{"compound": "delafossite AgInO2", "space_group": "R-3m", "system": "+3.6% biaxial strain in the (0001) plane", "experiment": "unstrained AgInO2 (R-3m): volume = 14.63 Å³/atom (diffraction)", "method": "AM05", "V/N [A^3/atom]": 15.8}